DFT results

Task: estimate the DFT-PBE result for CrCs2I6 (space group Fm-3m).
Answer: largest atomic moment 2.92 μB, magnetisation 0.00 T, size of the spin polarisation at Fermi level 0.0 % and lead of parallel spins over the best other order -3 meV per magnetic atom

Measurements on CrCl2 (Pnnm) find a volume of 23.00 Å³/atom (diffraction).
Q: What does DFT-PBE give for CrCl2 (space group I4/mmm)?
A: The volume is 28 Å³ per atom.

Q: What does DFT-PBEsol give for a boron-for-nitrogen substitution (next to 3 Nb and 3 Zr) in NbZr2HfN4 (space group P-6m2) (1-in-16 replacement)?
A: The substitution energy is 2.2 eV.

Q: What does DFT-r2SCAN give for CaMnGe2O6 (space group C2/c)?
A: The density is 4.51 g/cm³, the energy above competing phases is -7 meV/atom and the cohesive energy is 5.24 eV/atom.

Q: What does DFT-PBEsol give for Pd2Pt (space group Immm)?
A: The density is 15.38 g/cm³ and the states at Fermi level is 2.22 per eV per atom.

Q: What does DFT-PBEsol give for Sb2Al2P3As (space group P3m1) (remark: without LO-TO splitting)?
A: The highest zone-center phonon is 431 cm⁻¹.

Q: What does VASP (PBEsol) give for Be/Sn co-doped 4H-SiC (N_Be = 10^19.5 cm⁻³, N_Sn = 10^19.5 cm⁻³, T_growth = 1925 °C, anion share = 1)?
A: The acceptor level is 0.293 eV.

Task: estimate the DFT-r2SCAN result for PtMn3 (space group P63/mmc).
Answer: magnetic moment 0.9 μB per atom

Q: What does DFT-PBEsol give for δ-TiH2 (space group Fm-3m)?
A: The magnetic moment is 0.0 μB per atom.

Task: estimate the GFN1-xTB (tight binding) result for ordered Hf0.25Zr0.75S2 (space group P1) (-2.4% [100] uniaxial strain, lateral dimensions fixed) (remark: doubtful).
Answer: electron effective mass 8.14 electron masses

Q: What does DFT-HSE06 give for Ca3As2 (calcium arsenide) (space group R-3c)?
A: The calculated band gap is 1.9 eV.

Q: What does optB88-vdW give for a two-dimensional structure of GeGaSbTe4 (space group R3m) (1L) (remark: doubtful: it includes the strain energy of another functional's geometry)?
A: The formation energy is -0.1 eV per atom.

Task: estimate the DFT-r2SCAN result for HgNi3N (space group Pm-3m).
Answer: volume 11 Å³ per atom

Q: What does DFT-r2SCAN give for PdCuZn2 (space group Fm-3m)?
A: The share of sunlight that a flat surface absorbs is 16 %, the plasmonic quality −ε1/ε2 at 633 nm is 8.90, the reflectance at 633 nm is 95 % and the transmittance of daylight through a film 10 nm thick is 63 %.

When unstrained KTaO3 (Pm-3m) is measured, the volume is 12.69 Å³/atom (298 K, diffraction).
Task: estimate the PET-MAD-S 1.6 (machine-learned potential) result for KTaO3 (space group Pm-3m) (+0.75% biaxial strain in the (001) plane).
Answer: volume 13 Å³ per atom

Q: What does DFT-r2SCAN give for Ni2Mn (space group Pnma)?
A: The volume is 12 Å³ per atom.

Task: estimate the DFT-HSE06 result for RbSbS2 (space group R-3m).
Answer: calculated least direct gap 1.98 eV

In experiments on CaWO4 (I41/a), the static permittivity is 10 (ceramic, microwave frequency).
Q: What does DFT-r2SCAN give for tetragonal calcium tungstate?
A: The static dielectric constant is 10.

Task: estimate the DFT-r2SCAN result for Dy2ScS3 (space group I4/mmm).
Answer: density 6.48 g/cm³, energy above competing phases 29 meV/atom and states at Fermi level 0.47 per eV per atom

Q: What does PET-MAD-S 1.6+D3(BJ) (machine-learned potential) give for a two-dimensional structure of GaIn5Se6 (space group Cm) (1L)?
A: The cleavage energy is 0.3 J/m².

Q: What does DFT-r2SCAN give for Na2SnO3 (sodium stannate) (space group C2/m)?
A: The magnetic moment is 0.0 μB per atom.

Task: estimate the r2SCANh result for the ordered Mg0.75Zn0.25O(110) surface (space group P4/mmm) (t_film = 10.6 Å).
Answer: surface ionization energy 5.5 eV

Experiment gives MoCl3 (monoclinic) a density of 3.74 g/cm³ (298 K).
Q: What does r2SCAN+U give for MoCl3 (molybdenum trichloride) (space group P-31m)?
A: The density is 3.16 g/cm³.

Task: estimate the DFT-r2SCAN result for AlCu2BSe4 (space group I-4).
Answer: calculated band gap 1.8 eV